SrIrPdO6 [P312] | r²SCAN | volume per atom 14.1 Å^3/atom
V2Al3 [C2/m], [001] axis strained uniaxially by +1% | HSE06 | volume per atom 14.3 Å^3/atom
Ac2Si2O7 [P21/c] | r²SCAN | volume per atom 14.1 Å^3/atom
Bi4CoS7 [C2/m] | r²SCAN | volume per atom 24.3 Å^3/atom
Ga1.5B0.5Se3 [Cc], random alloy | r²SCAN | volume per atom 23.1 Å^3/atom
Zr2Ru5B4 [Pbam] | r²SCAN | volume per atom 11.9 Å^3/atom
Sr3WCr2MnCu2 [P-3m1] | r²SCAN | volume per atom 26.4 Å^3/atom
Ca3In3SnBi2 [P-62m] | r2SCAN+rVV10 | volume per atom 29.7 Å^3/atom
PbH3F2NOS [P-1], pressure: 0.5 GPa | r2SCAN+D3(BJ) | volume per atom 13.7 Å^3/atom
Er5Ga3 [P6_3/mcm] | r²SCAN | volume per atom 25.2 Å^3/atom; vs measured: volume 24.96 Å³/atom (diffraction)
UPdCu4 [F-43m] | PBEsol | volume per atom 13.9 Å^3/atom
Fr2TlAgI6 [Fm-3m] | r2SCAN+rVV10 | volume per atom 42.1 Å^3/atom